DFT results

crystal; symmetry; case; theory; average volume per atom [Å³/atom]; observed
purple plague (AuAl2); Fm-3m; -2% biaxial strain in the (111) plane; MACE-MPA-0 (machine-learned potential); 18.1; unstrained AuAl2 (Fm-3m): volume = 18.00 Å³/atom (diffraction)
Hf3Se2; I4/mmm; -; HSE06+D3(BJ); 19.8; -
MnAl6; Cmcm; -2.4% uniaxial strain along [010]; r2SCAN+rVV10; 14.7; -
Ta2PdSb3; P-4m2, No. 115; -; r²SCAN; 20.3; -